spinel CdCr₂Se₄, double counting: following, kelvin: 600; PBEsol+DMFT at 600 K, paramagnetic; gap of the paramagnet by DMFT: 1.1 eV; paramagnet's largest lasting local moment along one axis by DMFT: 3.3 μB; largest instantaneous local moment along one axis by DMFT: 3.44 μB; vs lab value: CdCr2Se4 (Fd-3m): band gap 1.16 eV (20 K)
CoO (space group P63/mmc); r2SCAN+U; largest altermagnetic splitting: 0.86 eV; mean altermagnetic splitting: 0.080 eV; lead of the best altermagnetic order over the best other: 25.4 meV per magnetic atom
MnCoGe (space group P6₃/mmc); LDA; formation energy: -0.18 eV per atom
B2 TiRu; r2SCAN; density: 8.53 g/cm³; energy above competing phases: -284 meV/atom; states at Fermi level: 0.23 per eV per atom
wurtzite ZnO (space group P63mc), -1% biaxial strain in the (0001) plane; PBEsol; lattice constant a: 3.199 Å; lattice constant c: 5.269 Å; density: 5.788 g/cm³; mean distance to the nearest neighbour: 1.963 Å; shortest distance from Zn to its first shell of neighbours: 1.963 Å; longest distance from Zn to its first shell of neighbours: 1.969 Å; vs lab value: unstrained ZnO (wurtzite, P63mc): a = 3.25, c = 5.206 Å (powder, biosynthesised at pH 12, crystallite size about 15 nm, X-ray diffraction); unstrained ZnO (zincite, P63mc): density 5.675 g/cm³ (298 K, theoretical, from X-ray diffraction)
Tl₂Cu₂Sn₃Se₈ (space group C2/m); r2SCAN; formation energy: -0.40 eV per atom
NdTcB₂O₈ (space group C2); r2SCAN+rVV10 (remark: 4f levels left out); calculated least direct gap: 3.18 eV
CsAuPo (space group P63/mmc); r2SCAN; volume: 39.5 Å³ per atom
BaCrTe₂ (space group Pmmn); r2SCAN+rVV10; formation energy: -1.18 eV per atom
Ti₂Be (space group I4/mcm); r2SCAN; formation energy: -0.08 eV per atom
TaAs(100) surface (space group I4₁md), 3.4 Å film; PET-OMat-S+D3(BJ) (machine-learned potential); surface energy: 2.28 J/m²
O (space group C2/m); r2SCAN; density: 2.18 g/cm³; energy above competing phases: 161 meV/atom; cohesive energy: 2.71 eV/atom; vs lab value: O (solid): cohesive energy 2.6 eV per atom; O2 (solid): density 1.366 g/cm³ (50 K)
Cs₂AgBiI₆ (space group P3̄m1); r2SCAN+rVV10; density: 5.25 g/cm³; cohesive energy: 2.60 eV/atom
MgMnVTe3 (space group P-6c2), double counting: following, kelvin: 300; PBEsol+DMFT at 300 K; magnetic ions' share of the states at the poorer edge of the gap by DMFT, taken as 0 if there is no gap or a wide band sets it: 27 %
Cs₂TiF₆ (space group Fm3̄m); r2SCAN; density: 3.85 g/cm³; energy above competing phases: 7 meV/atom; cohesive energy: 4.80 eV/atom; vs lab value: Cs2TiF6 (P-3m1): density 4.1 g/cm³
WNbCSi (space group Pmm2); r2SCAN; formation energy: -0.06 eV per atom
HgPtSeS (space group Cm); HSE06; calculated least direct gap: 2.35 eV; density: 8.28 g/cm³; energy above competing phases: 78 meV/atom
CsLaS2 (space group R-3m); TASK (remark: doubtful); hole mass (harmonic mean over directions): 1.098 m_e
TaWMo₂ (space group P2/m), -1% biaxial strain in the (001) plane; PET-OMAD-S (machine-learned potential); energy relative to the unstrained cell: 3.291 meV/atom; mean in-plane stress, positive in tension: -3.354 GPa
cubic BaCl₂ (space group Fm3̄m); PBEsol; volume: 31.7 Å³ per atom; vs lab value: volume 32.95 Å³/atom (diffraction)
Rb3KCl4 (space group Pm-3m); PBE; volume: 36.6 Å³ per atom
EuRuIrAs₂ (space group P4/nmm); r2SCAN; shear modulus: 30 GPa; Young's modulus: 82 GPa
pyrargyrite (Ag₃SbS₃) (space group R3c); PBE; lattice constant a: 10.93 Å; lattice constant c: 9.613 Å; vs lab value: a = 11.052, c = 8.718 Å (pyrargyrite, 299 K, X-ray diffraction)
TiTaCN (space group P3m1), on the lattice of ZrTaCN; PBEsol; phonon-limited resistivity at 300 K: 41.2 μΩ cm